Simulation summary

## Cu₇Si₃ (space group Im3̄m)
r²SCAN results
magnetization M: 0.0 Bohr magnetons per atom

## elpasolite InNaCs₂Cl₆
GGA-PBEsol results
εs: 9

## Mg2PdH2 (space group I4/mmm)
GGA-PBEsol results
mass per unit volume: 4.46 g cm⁻³
total DOS at the Fermi energy: 0.21 per eV per atom

## YNaAsBr (space group P4/mmm)
HSE06 results
calculated electronic band gap: 0.0 eV

## rutile FeF2 (space group P42/mnm)
HSE06 results
max. atomic moment: 3.45 Bohr magnetons
saturation magnetization: 0.00 T
magnetic energy difference ΔE = E_other − EFM (lowest-energy other order): -20 meV per magnetic atom
experimental value: ordered moment 4 μB (for Fe, 23 K); FeF2 (amorphous): saturation moment per atom 1.3 μB (film, approximate; saturated at high field, below 21 K, magnetization)

## LiSm2AuO6 (space group P21/c), no spin
GGA-PBE results
mass per unit volume: 8.12 g cm⁻³

## Ba2MgUO6 (space group Fm-3m)
DD-r²SCANH with spin-orbit coupling results
Eg^dir − Eg (DD-r2SCANH): 0.01 eV

## SnCaSb₂Br₄ (space group P2₁/m)
r²SCAN+rVV10 results
mass per unit volume: 4.43 g cm⁻³
formation energy with respect to competing phases: 47 meV per atom
energy of cohesion: 3.28 eV atom⁻¹

## Ni₂Ca₆Si (space group P3̄m1)
r²SCAN, from the optical spectrum results
free-carrier plasma energy: 4.29 eV

## PtRb₂Si₂ (space group P3̄m1)
SevenNet-l3i5+D3(BJ) (machine-learned potential) results
E_form: 0.2 eV atom⁻¹

## rock-salt BaS (space group Fm3̄m)
GGA-PBEsol results
average lattice thermal conductivity at 300 K: 7.348 W/m-K
κl,avg (300 K, no isotope scattering): 7.386 W/m-K

## MnSrP₂ (space group Amm2), transition: Néel
r²SCAN linear response results
Curie-Weiss temperature from linear response: -3024 K

## BaSi2O5 (space group Pmn21)
HSE06 results
calculated electronic band gap: 6.6 eV

## Nb₂PTe₂ (space group R3̄m)
r²SCAN+rVV10 results
atomic volume: 23 Å^3/atom

## Mn₇La₂O₁₀ (space group I4̄m2)
r²SCAN+U results
remark: the magnetic order is undecided
max. atomic moment: 4.09 Bohr magnetons
saturation magnetization: 0.22 T
magnetic energy difference ΔE = E_other − EFM (lowest-energy other order): -106 meV per magnetic atom

## Bi₂ErO₄Cl (space group P4/mmm)
r²SCAN+rVV10 results
E_form: -2.3 eV atom⁻¹

## GaNH₂F₂ (space group C2/m)
the Wannier-Mott model (on r²SCAN's masses and permittivity) results
Wannier-Mott exciton binding energy: 0.971 eV
exciton radius in the hydrogenic Wannier-Mott model: 3.2 Å

## tetragonal BaO₂ (space group I4/mmm), (001) biaxial strain, ε = +1.2%
SevenNet-0 (machine-learned potential) results
atomic volume: 18 Å^3/atom
experimental value: unstrained BaO2 (I4/mmm): volume 16.52 Å³/atom (diffraction)

## zircon-type LuVO4 (space group I41/amd)
GGA-PBEsol results
Hill shear modulus: 54.87 GPa
Young's modulus E in the Hill approximation: 146.4 GPa
C11: 268.3 GPa
C12: 56.06 GPa
C13: 92.76 GPa

## ordered SnS₁.₅Se₀.₅ (space group Cm), two-dimensional (2D) nanosheet, 2 layers thick
PBEsol+D3(BJ) results
remark: doubtful
electron effective mass: 0.37 m0

## ScIr3B (space group Pm-3m)
GGA-PBE results
mass per unit volume: 14.78 g cm⁻³
formation energy with respect to competing phases: -24 meV per atom
energy of cohesion: 7.12 eV atom⁻¹
total DOS at the Fermi energy: 0.45 per eV per atom

## ZrMgK₂S₄ (space group P2/m)
r²SCAN+rVV10 results
magnetization M: 0.0 Bohr magnetons per atom

## GaAlScN₃ (space group P3m1)
GGA-PBEsol results
lowest optical phonon frequency at Γ (imaginary shown as negative): 134.7 cm-1
average electronic part of the relative permittivity: 8.013
average lattice thermal conductivity at 300 K: 9.968 W/m-K
in-plane (⊥ c) lattice thermal conductivity at 300 K: 11.03 W/m-K
κL,c(300 K): 7.837 W/m-K
κl,avg (300 K, no isotope scattering): 9.999 W/m-K

## CdTi₂ (space group I4/mmm), (001) biaxial strain, ε = -0.8%
GGA-PBEsol results
lowest optical phonon frequency at Γ (imaginary shown as negative): 107.0 cm-1
phonon-limited basal-plane resistivity at 300 K: 30.35 micro-ohm cm
ρph(300 K) along c: 33.87 micro-ohm cm
EPC constant λ: 0.380
300 K electron mean free path: 7.356 nm

## half-Heusler SnPtHf
r²SCAN+rVV10 results
mass per unit volume: 12.93 g cm⁻³
formation energy with respect to competing phases: -221 meV per atom
energy of cohesion: 6.51 eV atom⁻¹

## PtK₂Br₄ (space group P4/mmm)
HSE06 results
calculated minimum direct energy gap: 2.76 eV

## L10 AlTi, under uniaxial strain of +2% in the [110] direction
LDA results
electronic DOS in a window of about ±0.2 eV centered on the Fermi energy: 0.916 states/eV per atom
average electron speed at the Fermi level: 3.680 10⁵ m/s
Drude plasma energy ħω_p averaged over directions: 4.866 eV
mean ρ0 × λ over crystal directions: 8.696 10⁻¹⁶ Ω m²
strain-induced change in total energy: 2.293 meV per atom
uniaxial stress (tension positive): 2.356 GPa

## LiBSnO₄ (space group I4̄)
GGA-PBEsol results
atomic volume: 11 Å^3/atom

## Ruddlesden-Popper ZrBa₂S₄
G₀W₀@r²SCAN results
lowest direct QP gap from one-shot GW starting from r2SCAN: 2.01 eV
minimum direct gap minus fundamental gap from G0W0 on top of r2SCAN: 0.24 eV

## ordered Sn₀.₅Ge₀.₅S₀.₅Se₀.₅ (space group Pm)
HSE06@PBE results
calculated electronic band gap: 1.3 eV

## ordered Hf₀.₅Zr₀.₅SiS (space group Imma)
PET-OMat-S+D3(BJ) (machine-learned potential) results
E_form: -1.4 eV atom⁻¹

## La₂NBr₃ (space group C2/c)
r²SCAN results
atomic volume: 28 Å^3/atom